DFT results

| compound | space group | system | theory | spin moment of Fe [μB] | observed |
|---|---|---|---|---|---|
| kamiokite (Mo3Fe2O8) | - | based on the r²SCAN + U crystal structure | PBEsol with its own U and V | 3.44 | ordered moment = 4.61 μB (hexagonal polar, for Fe, 1.7 K, neutron powder diffraction) |
| FeLa4Sb2S10 | Pbcm, no. 57 | - | HSE06+D3 | 3.31 | - |